DFT results

Crystal, Symmetry, System, expt., Method, Result
cesium lead oxide Cs2PbO3, Cmc21, -, -, GGA-PBE, ρ 6.09 g/cm³; formation energy with respect to competing phases -52 meV atom⁻¹; atomisation energy per atom 3.47 eV per atom
magnesium zinc sulfide MgZn2S3, R3m, "neutral S-site vacancy (VS) (next to 4 Zn), 24-atom cell, chemical potentials of the pure elements", -, GGA-PBEsol, formation enthalpy 3.76 eV
LaP3Si, P21/c, -, -, HSE, theoretical smallest direct gap 1.58 eV
B2O3, C2, temperature: 300, -, "Boltzmann equation in PET-MAD, on a structure that the potential relaxed and DFT didn't", "coherence (tunnelling) conductivity normalised to total κL at 300 K (BTE, MLIP force constants) 22 %; 4ph share of the total scattering rate of heat-carrying phonons at 300 K (phonon BTE with an ML potential) 10 %; phonon mean-free-path at a normalised accumulated thermal conductivity of 0.5 at 300 K (Peierls–Boltzmann equation, ML interatomic potential) 4.7 nm"
CaMn(BO3)2, R-3, -, -, r2SCAN+U, ρ 3.52 g/cm³; formation energy with respect to competing phases 11 meV atom⁻¹
platinum bromide PtBr2, C2/m, -, PtBr2 (phase not stated): density = 6.652 g/cm³, HSE06+D3, theoretical smallest direct gap 2.61 eV; ρ 7.40 g/cm³; formation energy with respect to competing phases 27 meV atom⁻¹
As3Ga3InSb, Cm, -, -, r²SCAN, average nearest-neighbor distance at the 4-coordinate In site 2.671 Å
Cd3SSeTe, P3m1, "Te-site I (ITe), 1/4 substitution", -, GGA-PBEsol, substitution energy 0.14 eV
wurtzite AlN, P63mc, "ε_biax = +2% in the (0001) plane, all other strains zero", "unstrained AlN (wurtzite, P63mc): band gap = 6.2 eV (298 K)", GLLB-SC, theoretical minimum vertical band gap 5.889 eV
Fe-Pd compound Fe3Pd, P63/mmc, -, -, r²SCAN, net magnetic moment μ 2.33 μB per atom
Cl2F4K3Ti, Pmna, -, -, r2SCAN+U, volume per atom 20.1 Å3/atom
calcium gold oxide CaAu2O4, I41/a, -, -, HSE, theoretical smallest direct gap 3.36 eV
Ba-Mg-Cd compound BaMg2Cd2, I4/mmm, -, -, GGA-PBEsol, net magnetic moment μ 0.00 μB per atom
BiSiTe3, R-3, -, -, r2SCAN+rVV10, volume per atom 33.6 Å3/atom
YCuOS, Cmme, -, -, the Bethe-Salpeter equation (on r2SCAN's bands), first bright exciton energy above S1 0.000 meV; splitting between the lowest singlet and the first non-dark singlet 0.000 meV
cubic NaNbO3, -, -, volume = 12.24 Å³/atom (diffraction), GGA-PBE, volume per atom 12.6 Å3/atom